Simulation summary

LaCuSeS in P2_1/c, #14 by r2SCAN meta-GGA → 50 K vibrational entropy 19.2 J/(mol K), 100 K vibrational entropy 55.6 J/(mol K), 200 K vibrational entropy 111.6 J/(mol K), 298 K vibrational entropy 148.4 J/(mol K), 600 K vibrational entropy 216.0 J/(mol K), 1000 K vibrational entropy 266.8 J/(mol K)
LaPdIrO6 in P-31c, #163 by r2SCAN meta-GGA → 50 K vibrational entropy 19.8 J/(mol K), 100 K vibrational entropy 56.7 J/(mol K), 200 K vibrational entropy 129.6 J/(mol K), 298 K vibrational entropy 192.6 J/(mol K), 600 K vibrational entropy 328.5 J/(mol K), 1000 K vibrational entropy 438.3 J/(mol K)
La2ScTiO6 in P2_1/c, #14 by r²SCAN+U → 50 K vibrational entropy 15 J/(mol K), 100 K vibrational entropy 54 J/(mol K), 200 K vibrational entropy 142 J/(mol K), 298 K vibrational entropy 216 J/(mol K), 600 K vibrational entropy 372 J/(mol K), 1000 K vibrational entropy 495 J/(mol K)
protactinium(IV) chloride (PaCl4) in I4_1/amd, #141 by r²SCAN+rVV10 → 50 K vibrational entropy 29.0 J/(mol K), 100 K vibrational entropy 73.5 J/(mol K), 200 K vibrational entropy 141.0 J/(mol K), 298 K vibrational entropy 186.5 J/(mol K), 600 K vibrational entropy 271.0 J/(mol K), 1000 K vibrational entropy 334.0 J/(mol K)
thallium metaperiodate (TlIO4) in I4_1/a, #88 by r2SCAN meta-GGA → 50 K vibrational entropy 40.2 J/(mol K), 100 K vibrational entropy 85.2 J/(mol K), 200 K vibrational entropy 149.4 J/(mol K), 298 K vibrational entropy 194.4 J/(mol K), 600 K vibrational entropy 285.6 J/(mol K), 1000 K vibrational entropy 358.2 J/(mol K)
KV5S8 in Cm, #8 by r2SCAN meta-GGA → 50 K vibrational entropy 22 J/(mol K), 100 K vibrational entropy 92 J/(mol K), 200 K vibrational entropy 245 J/(mol K), 298 K vibrational entropy 361 J/(mol K), 600 K vibrational entropy 591 J/(mol K), 1000 K vibrational entropy 766 J/(mol K)
YTa7O19 in P-6c2 by r2SCAN meta-GGA → 50 K vibrational entropy 40 J/(mol K), 100 K vibrational entropy 138 J/(mol K), 200 K vibrational entropy 348 J/(mol K), 298 K vibrational entropy 529 J/(mol K), 600 K vibrational entropy 926 J/(mol K), 1000 K vibrational entropy 1250 J/(mol K)
caesium metaborate (CsBO2) in R-3c, #167 by r2SCAN meta-GGA → 50 K vibrational entropy 21.2 J/(mol K), 100 K vibrational entropy 46.4 J/(mol K), 200 K vibrational entropy 80.8 J/(mol K), 298 K vibrational entropy 105.2 J/(mol K), 600 K vibrational entropy 158.4 J/(mol K), 1000 K vibrational entropy 204.0 J/(mol K) [lab value: standard entropy = 104 J/(mol K) (298.15 K, evaluated compilation)]
Zn2NBr in Pna2_1, #33 by r2SCAN meta-GGA → 50 K vibrational entropy 24.0 J/(mol K), 100 K vibrational entropy 57.2 J/(mol K), 200 K vibrational entropy 103.6 J/(mol K), 298 K vibrational entropy 135.6 J/(mol K), 600 K vibrational entropy 198.4 J/(mol K), 1000 K vibrational entropy 247.6 J/(mol K)
BaZn3Sn4O12 in Im-3 by r2SCAN meta-GGA → 50 K vibrational entropy 28 J/(mol K), 100 K vibrational entropy 106 J/(mol K), 200 K vibrational entropy 276 J/(mol K), 298 K vibrational entropy 418 J/(mol K), 600 K vibrational entropy 724 J/(mol K), 1000 K vibrational entropy 968 J/(mol K)
In2Se2S in I41md by r²SCAN+rVV10 → 50 K vibrational entropy 41.0 J/(mol K), 100 K vibrational entropy 87.5 J/(mol K), 200 K vibrational entropy 156.5 J/(mol K), 298 K vibrational entropy 202.0 J/(mol K), 600 K vibrational entropy 286.5 J/(mol K), 1000 K vibrational entropy 349.5 J/(mol K)
Mn(SeO4)2 in C2/m by r²SCAN+rVV10 → 50 K vibrational entropy 25 J/(mol K), 100 K vibrational entropy 66 J/(mol K), 200 K vibrational entropy 148 J/(mol K), 298 K vibrational entropy 218 J/(mol K), 600 K vibrational entropy 373 J/(mol K), 1000 K vibrational entropy 504 J/(mol K)
Zn2MnO3 in Cc, #9 by r²SCAN+U → 50 K vibrational entropy 11.4 J/(mol K), 100 K vibrational entropy 39.0 J/(mol K), 200 K vibrational entropy 91.8 J/(mol K), 298 K vibrational entropy 135.6 J/(mol K), 600 K vibrational entropy 228.6 J/(mol K), 1000 K vibrational entropy 302.4 J/(mol K)
Al3Sn(BO3)4 in R32, #155 by r2SCAN meta-GGA → 50 K vibrational entropy 8 J/(mol K), 100 K vibrational entropy 42 J/(mol K), 200 K vibrational entropy 142 J/(mol K), 298 K vibrational entropy 242 J/(mol K), 600 K vibrational entropy 494 J/(mol K), 1000 K vibrational entropy 720 J/(mol K)
Cs2Te2 in Pbam, #55 by r²SCAN+rVV10 → 50 K vibrational entropy 60.0 J/(mol K), 100 K vibrational entropy 117.6 J/(mol K), 200 K vibrational entropy 183.2 J/(mol K), 298 K vibrational entropy 222.4 J/(mol K), 600 K vibrational entropy 291.6 J/(mol K), 1000 K vibrational entropy 342.4 J/(mol K)
M-erbium orthotantalate (ErTaO4) by r2SCAN meta-GGA → 50 K vibrational entropy 8.4 J/(mol K), 100 K vibrational entropy 31.8 J/(mol K), 200 K vibrational entropy 79.8 J/(mol K), 298 K vibrational entropy 120.6 J/(mol K), 600 K vibrational entropy 210.0 J/(mol K), 1000 K vibrational entropy 282.6 J/(mol K)
calcium magnesium silicide (CaMgSi) in Pnma, #62 by r2SCAN meta-GGA → 50 K vibrational entropy 3.9 J/(mol K), 100 K vibrational entropy 21.0 J/(mol K), 200 K vibrational entropy 57.0 J/(mol K), 298 K vibrational entropy 83.1 J/(mol K), 600 K vibrational entropy 133.2 J/(mol K), 1000 K vibrational entropy 170.7 J/(mol K)
Cs2Gd6N2Te7 in C2/m, #12 by r²SCAN+rVV10 → 50 K vibrational entropy 143 J/(mol K), 100 K vibrational entropy 333 J/(mol K), 200 K vibrational entropy 578 J/(mol K), 298 K vibrational entropy 734 J/(mol K), 600 K vibrational entropy 1022 J/(mol K), 1000 K vibrational entropy 1238 J/(mol K)
Ca3Ge(SO4)2(OH)6·3H2O in P6_3/mmc, #194 by r2SCAN meta-GGA → 50 K vibrational entropy 32 J/(mol K), 100 K vibrational entropy 122 J/(mol K), 200 K vibrational entropy 318 J/(mol K), 298 K vibrational entropy 494 J/(mol K), 600 K vibrational entropy 896 J/(mol K), 1000 K vibrational entropy 1253 J/(mol K)
NaBN2H6 in P21/c by r2SCAN meta-GGA → 50 K vibrational entropy 10 J/(mol K), 100 K vibrational entropy 34 J/(mol K), 200 K vibrational entropy 79 J/(mol K), 298 K vibrational entropy 115 J/(mol K), 600 K vibrational entropy 205 J/(mol K), 1000 K vibrational entropy 294 J/(mol K)
wurtzite-stannite Ag2ZnGeS4 by r2SCAN meta-GGA → 50 K vibrational entropy 48.8 J/(mol K), 100 K vibrational entropy 110.4 J/(mol K), 200 K vibrational entropy 208.8 J/(mol K), 298 K vibrational entropy 278.4 J/(mol K), 600 K vibrational entropy 411.2 J/(mol K), 1000 K vibrational entropy 511.2 J/(mol K) [lab value: Ag2ZnGeS4 (phase not stated): standard entropy = 336.3 J/(mol K) (298 K)]
RbCr5Se8 in C2/m, #12 by r2SCAN meta-GGA → 50 K vibrational entropy 52 J/(mol K), 100 K vibrational entropy 161 J/(mol K), 200 K vibrational entropy 346 J/(mol K), 298 K vibrational entropy 473 J/(mol K), 600 K vibrational entropy 708 J/(mol K), 1000 K vibrational entropy 886 J/(mol K)
Mg6ZnVO8 in P4/mmm, #123 by r²SCAN+U → 50 K vibrational entropy 3 J/(mol K), 100 K vibrational entropy 32 J/(mol K), 200 K vibrational entropy 136 J/(mol K), 298 K vibrational entropy 243 J/(mol K), 600 K vibrational entropy 483 J/(mol K), 1000 K vibrational entropy 678 J/(mol K)
monazite-type bismuth orthophosphate (BiPO4) in P2_1/c, #14 by r2SCAN meta-GGA → 50 K vibrational entropy 13.8 J/(mol K), 100 K vibrational entropy 39.0 J/(mol K), 200 K vibrational entropy 85.2 J/(mol K), 298 K vibrational entropy 121.8 J/(mol K), 600 K vibrational entropy 205.2 J/(mol K), 1000 K vibrational entropy 275.4 J/(mol K) [lab value: standard entropy = 123 J/(mol K) (monoclinic)]
La3CuGeSe7 in P6_3, #173 by r²SCAN+rVV10 → 50 K vibrational entropy 62 J/(mol K), 100 K vibrational entropy 179 J/(mol K), 200 K vibrational entropy 350 J/(mol K), 298 K vibrational entropy 463 J/(mol K), 600 K vibrational entropy 667 J/(mol K), 1000 K vibrational entropy 820 J/(mol K)
Ca3BiO6 in R-3, #148 by r2SCAN meta-GGA → 50 K vibrational entropy 15 J/(mol K), 100 K vibrational entropy 57 J/(mol K), 200 K vibrational entropy 152 J/(mol K), 298 K vibrational entropy 230 J/(mol K), 600 K vibrational entropy 388 J/(mol K), 1000 K vibrational entropy 512 J/(mol K)
InVF3 in Pm-3m by r²SCAN+U → 50 K vibrational entropy 32.0 J/(mol K), 100 K vibrational entropy 73.0 J/(mol K), 200 K vibrational entropy 134.5 J/(mol K), 298 K vibrational entropy 178.0 J/(mol K), 600 K vibrational entropy 260.5 J/(mol K), 1000 K vibrational entropy 323.0 J/(mol K)
Tl2TeI2Cl4 in I4/m, #87 by r²SCAN+rVV10 → 50 K vibrational entropy 121.5 J/(mol K), 100 K vibrational entropy 233.1 J/(mol K), 200 K vibrational entropy 371.7 J/(mol K), 298 K vibrational entropy 457.2 J/(mol K), 600 K vibrational entropy 612.0 J/(mol K), 1000 K vibrational entropy 726.3 J/(mol K)
hydrogen iodide (HI) in C2/c, #15 by r²SCAN+rVV10 → 50 K vibrational entropy 22.4 J/(mol K), 100 K vibrational entropy 39.4 J/(mol K), 200 K vibrational entropy 61.2 J/(mol K), 298 K vibrational entropy 76.0 J/(mol K), 600 K vibrational entropy 104.0 J/(mol K), 1000 K vibrational entropy 126.4 J/(mol K)
Mo3S4 in R-3, #148 by r2SCAN meta-GGA → 50 K vibrational entropy 11.9 J/(mol K), 100 K vibrational entropy 44.8 J/(mol K), 200 K vibrational entropy 117.6 J/(mol K), 298 K vibrational entropy 175.0 J/(mol K), 600 K vibrational entropy 288.4 J/(mol K), 1000 K vibrational entropy 375.9 J/(mol K)
Sn3SeS3 in P2_1/m, #11 by r²SCAN+rVV10 → 50 K vibrational entropy 50.4 J/(mol K), 100 K vibrational entropy 114.1 J/(mol K), 200 K vibrational entropy 209.3 J/(mol K), 298 K vibrational entropy 273.0 J/(mol K), 600 K vibrational entropy 391.3 J/(mol K), 1000 K vibrational entropy 480.2 J/(mol K)
Rb2Sr2(CO3)3 in I213 by r2SCAN meta-GGA → 50 K vibrational entropy 48 J/(mol K), 100 K vibrational entropy 141 J/(mol K), 200 K vibrational entropy 285 J/(mol K), 298 K vibrational entropy 386 J/(mol K), 600 K vibrational entropy 600 J/(mol K), 1000 K vibrational entropy 781 J/(mol K)